First-principles data

DFT (r2SCAN) gives CuSc4N3 [No. 194] a log-log slope of magnetic moment versus volume of 0.53 and a bulk modulus B of 147 GPa.

DFT (r2SCAN) predicts that a (10-10)-oriented BaReH9 surface [No. 194] (terminated by H over 4 H, Re and 2 H) has a calculated surface bandgap Eg of 3.94 eV.

r2SCAN+rVV10 predicts that Cu2MgSnTe4 [No. 121] has a rigidity modulus of 19.4 GPa, an elastic modulus of 51.4 GPa, a Poisson ratio (ν) of 0.33, a mass density of 5.49 g cm⁻³, a bulk modulus B of 49.9 GPa and a universal anisotropy of 0.83.

DFT (r2SCAN) predicts that a (010)-oriented Ca3C3Cl2 surface [No. 63] (terminated by half a layer of Cl over Cl) has a Δz of surface Cl (positive away from the slab center) of -0.28 Å.

DFT (r2SCAN) gives Na2ScF5 [No. 63] a mean atomic volume of 16 Å^3/atom.

DFT (r2SCAN) predicts that PaN [No. 225] has an elongation at peak tensile stress of 12 % and a theoretical tensile strength along a cube axis of 28.2 GPa.

In experiments on BP (F-43m), the smallest direct gap is 4.25 eV (film, photo- and electroreflectance). mTASK predicts that cubic BP (with r2SCAN cell and atomic positions) has a calculated lowest direct bandgap of 4.02 eV.

DFT (r2SCAN) predicts that CuAl2-type Fe2B has a 400–700 nm absorption cross section per volume of a sphere in water in the small-particle limit of 12 μm²/μm³ and a 700–1350 nm absorption cross section per volume of a sphere in water in the small-particle limit of 5.1 μm²/μm³.

DFT-PBEsol predicts that Zr6AlGaN2 [No. 38] has a mean atomic volume of 17 Å^3/atom.

r2SCAN+rVV10 gives C10H8Br2Cl2CuN2 [P21/c] a closest H–C contact distance of 1.08 Å, a closest N–C contact distance of 1.34 Å, a C–C nearest-neighbor distance of 1.38 Å, a closest C–Cl contact distance of 1.73 Å, a closest N–Cu contact distance of 2.01 Å and a closest Cu–Br contact distance of 2.44 Å.

DFT (r2SCAN) gives a (100)-oriented orthorhombic inverse perovskite Ca3SiO surface [No. 62] (terminated by Ca over CaSiO, from the bulk band edges) (remark: The ionisation energy lies outside the usual range, so it may be wrong) a CBM depth below vacuum of 1.4 eV.

DFT (r2SCAN) gives Sr2MnPd3Sn4 [P-4m2] a principal EFG component Vzz at the Sr site of 1.92 ×10²¹ V/m², a (Vxx − Vyy)/Vzz at the Sr site of 0.02, a magnitude of CQ(Sr) of 14.1 MHz, a position of the highest-frequency peak in the strontium NQR spectrum of 2.36 MHz, a principal EFG component Vzz at the Mn site of 0.54 ×10²¹ V/m² and a (Vxx − Vyy)/Vzz at the Mn site of 0.00.

DFT (r2SCAN) predicts that V2IrSi2 [No. 127] has an interband contribution to ε2 at 0.5 eV of 22, an interband contribution to ε2 at 0.75 eV of 14, an interband contribution to ε2 at 1 eV of 18, an interband contribution to ε2 at 1.25 eV of 23, an interband contribution to ε2 at 1.5 eV of 26 and an interband contribution to ε2 at 2 eV of 25.

DFT (r2SCAN) gives MgZr [P4/nmm] a reflectivity for light of wavelength 450 nm of 61 %, a reflectivity for light of wavelength 550 nm of 64 %, a reflectivity for light of wavelength 633 nm of 62 % and a reflectivity for light of wavelength 650 nm of 62 %.

DFT (r2SCAN) predicts that FeIr5In4 [P4/mmm] has a bulk modulus B0 of 206 GPa.

DFT (r2SCAN) gives InPu2F8 [Cm] a Pu spin moment magnitude (with SOC) of 3.86 Bohr magnetons and a total spin magnetization with SOC of 8.68 μB per formula unit.

In the lab, Sr2TmTaO6 (P21/c) shows a volume of 13.90 Å³/atom (diffraction). DFT (r2SCAN) predicts that Sr2TmTaO6 [No. 14] has a mean atomic volume of 14 Å^3/atom.

DFT (r2SCAN) predicts that Sc2RhIn8 [P4/mmm] has a L* of 84, a CIELAB red-green coordinate a* of -1, a CIE b* of 4 and a CIELAB chroma of 4.

DFT (r2SCAN) gives La8CoAg2 [No. 12] a principal EFG component Vzz at the Co site of -5.67 ×10²¹ V/m², a (Vxx − Vyy)/Vzz at the Co site of 0.46, a magnitude of CQ(Co) of 57.6 MHz, a position of the highest-frequency peak in the cobalt NQR spectrum of 12.1 MHz, a principal EFG component Vzz at the Ag site of 6.51 ×10²¹ V/m² and a (Vxx − Vyy)/Vzz at the Ag site of 0.71.

DFT (r2SCAN) predicts that Li2Hg(HF2)F4 [C2/m] has a principal EFG component Vzz at the Li site of 0.036 ×10²¹ V/m², a magnitude of CQ(Li) of 0.035 MHz, a position of the highest-frequency peak in the lithium NQR spectrum of 0.018 MHz, a principal EFG component Vzz at the H site of 0.70 ×10²¹ V/m² and a (Vxx − Vyy)/Vzz at the H site of 0.25.

r2SCAN+SOC predicts that negative charge carriers (e⁻) in Sc4SeS5 [No. 12] (remark: The undoped crystal's own electrons and holes change the coefficient by 10 μV/K or more up to 10¹⁹ per cm³ at 600 K and up to 10¹⁹ at 900 K, and the second set's often at heavier doping and lower temperature too. Those values hang on the gap, and on giving electrons and holes the same relaxation time. r2SCAN usually makes a gap too narrow. HSE06 gives these bands a gap of 0.95 eV) has a largest ratio of power factor to scattering time at 300 K of 7.3 ×10¹⁰ W/(m K² s), a largest ratio of power factor to scattering time at 600 K of 14 ×10¹⁰ W/(m K² s) and a largest ratio of power factor to scattering time at 900 K of 19 ×10¹⁰ W/(m K² s).

DFT (r2SCAN) gives Ti2Mn [No. 63] a Ti 3d contribution to N(EF) in states per eV per Ti atom of 0.66 and a Mn 3d contribution to N(EF) in states per eV per Mn atom of 0.65.

DFT (r2SCAN) gives Fe3Ir4Ga [P42/mmc] a mean atomic volume of 14 Å^3/atom.

SevenNet-l3i5 (machine-learned potential) predicts that ErLa2O4Cl [P4/mmm] (remark: not the ground state) has a formation enthalpy of -3.3 eV per atom.